Crystal	Symmetry	Case	Functional	Remark	Result	experiment
MnC6O2N6H8	C2/m	-	r2SCAN+rVV10	has imaginary modes; without LO-TO splitting	top zone-centre optical mode 3391 cm⁻¹	-
zircon-type O$_{4}$SiZr	-	N atom occupying an O lattice site paired with a N atom occupying an O lattice site	DFT-HSE06	-	magnetic moment (q = +1) 1 Bohr magnetons; magnetic moment (q = 0) 0 Bohr magnetons; magnetic moment (q = -2) 0 Bohr magnetons	-
silver chromium titanium sulfide AgCrTiS$_{4}$	#10	-	DFT-r2SCAN	-	spacing between the uppermost valence band and the next one of like spin 0.00 eV	-
CrRuIr$_{2}$ intermetallic	#25	-	DFT-r2SCAN	-	ρλ figure of merit along the worst transport axis 13.4 ×10⁻¹⁶ Ω m²	-
barium platinum gallium germanide BaPt$_{2}$GaGe	#129	-	DFT-r2SCAN	-	5p orbital population per Ba atom (occupied states) 5.9; Ba 5p-band center vs. E$_{F}$ (occupied states) -13.30 eV; 5d orbital population per Pt atom (occupied states) 9.1; Pt 5d-band center vs. E$_{F}$ (occupied states) -3.46 eV; 4s orbital population per Ga atom (occupied states) 1.4; Ga 4s-band center vs. E$_{F}$ (occupied states) -6.29 eV	-
titanium tantalum nitride Ti$_{5}$Ta$_{5}$N$_{8}$	#194	-	DFT-r2SCAN	-	volume per atom 11 Å³/atom	-
ScZr$_{3}$Sn$_{2}$ intermetallic	#115	-	DFT-r2SCAN	-	mean Bader atomic volume of scandium 12.7 Å3; mean Bader atomic volume of zirconium 19.9 Å3; mean Bader atomic volume of tin 33.3 Å3	-
O$_{6}$PuSe$_{2}$	#14	-	r2SCAN+U	-	net magnetization 0.35 T	-
Fe2Pt	Fd-3m	-	DFT-r2SCAN	-	DOS near E$_{F}$ (about ±0.4 eV) 0.474 states/eV per atom; degree of spin polarisation around E$_{F}$ -48.06 %; highest spin magnetic moment among all atomic sites 2.848 Bohr magnetons	-
potassium silver tin bromide K$_{2}$AgSnBr$_{6}$	#87	-	r2SCAN+rVV10	-	intensity reflection coefficient at 450 nm 13 %; intensity reflection coefficient at 550 nm 8 %; intensity reflection coefficient at 633 nm 16 %; intensity reflection coefficient at 650 nm 18 %	-
barium calcium bismuth sulfide Ba$_{2}$Ca$_{2}$Bi$_{2}$S	#139	-	r2SCAN+rVV10 and r2SCAN	-	wavenumber of the most intense infrared band 378 cm⁻¹; intensity of the strongest infrared line 778 km/mol; total IR intensity 2324 km/mol; ω$_{LO}$,max 389 cm⁻¹	-
bixbyite In$_{2}$O$_{3}$	#206	-	BLYP	-	incompressibility 131 GPa	bulk modulus 184 GPa (powder, synchrotron XRD in diamond anvil cell at room temperature)
Pd$_{6}$Cu$_{2}$Au intermetallic	#69	-	DFT-r2SCAN	-	real part of the dielectric function at 633 nm -13; imaginary permittivity ε″ at 633 nm 17	-
cesium titanium tin bromide CsTiSnBr$_{6}$	#5	-	r2SCAN+U+rVV10	-	electron density-of-states effective mass 7.5 m_0; effective density of states in the conduction band at 300 K 5.1e+20 cm^-3; energy separation to the next conduction band of the same spin 0.04 eV; energy distance to the bottom of the conduction band of opposite spin 0.68 eV; hole eff. mass 5.6 m_0; valence-band density-of-states effective mass 6.3 m_0	-
gamma-O$_{8}$P$_{2}$Zn$_{3}$	-	hole-type charge carriers	r2SCAN + spin-orbit coupling	-	highest power factor normalised by the relaxation time at 300 K 8.0 ×10¹⁰ W/(m K² s); highest power factor normalised by the relaxation time at 600 K 12 ×10¹⁰ W/(m K² s); highest power factor normalised by the relaxation time at 900 K 13 ×10¹⁰ W/(m K² s)	-
AsIZn$_{2}$	#122	-	r2SCAN + spin-orbit coupling	-	depth of the split-off band below the valence-band maximum 0.51 eV; spin splitting ΔE$_{VB}$ 0.00 meV; conduction-band spin splitting 0.00 meV	-